1. MgO6V3 (P1, triclinic): r2SCAN+U calculated least direct gap 0.50 eV
2. CoRu2O6 (P-31m): r2SCAN+U calculated least direct gap 0.77 eV
3. NiCr2O4 (C2/m): DFT-r2SCAN calculated least direct gap 0.95 eV [expt.: NiCr2O4 (spinel, Fd-3m): optical gap = 1.8 eV (ceramic, 298 K, direct-transition plot, UV-Vis absorption)]
4. YScCl3 (C2/m): DFT-HSE06 calculated least direct gap 1.29 eV
5. AlBNa2O4 (I-4, tetragonal): DFT-HSE06 calculated least direct gap 6.69 eV
6. K2Se4SnZn (I-4, tetragonal): DFT-HSE06 calculated least direct gap 2.31 eV
7. AgTaO3 (Cc): DFT-HSE06 calculated least direct gap 3.28 eV
8. ClTe2 (Cmcm, orthorhombic): DFT-HSE06 calculated least direct gap 0.55 eV
9. MnPS3 (C2/m, monoclinic): r2SCAN+rVV10 calculated least direct gap 1.95 eV [expt.: band gap = 3.0 eV]
10. K2MgF4 (I4/mmm): DFT-HSE06 calculated least direct gap 8.84 eV, density 2.82 g/cm³, energy above competing phases -3 meV/atom [expt.: density = 2.88 g/cm³ (pycnometry)]
11. Ag3NbO4 (P2/c): DFT-HSE06 calculated least direct gap 2.23 eV
12. perovskite MnO3Y: r2SCAN+U+rVV10 calculated least direct gap 0.48 eV [expt.: MnO3Y (P63cm): optical gap = 1.35 eV (powder, absorption edge)]